Reported measurements

- BaCo2Al9 (P6/mmm, Z = 1): conventional cell volume (experimental) 213.5 Å³
- H5C4SN3O4 (P21/c, Z = 4, 150 K, diffraction): conventional cell volume (experimental) 700.3 Å³
- NaInO2 (CsCl2I type, R-3m, hexagonal axes, Z = 3): conventional cell volume (experimental) 148.2 Å³
- Hf4Al3 (P6/mmm, 7 atoms per cell, powder): conventional cell volume (experimental) 133.8 Å³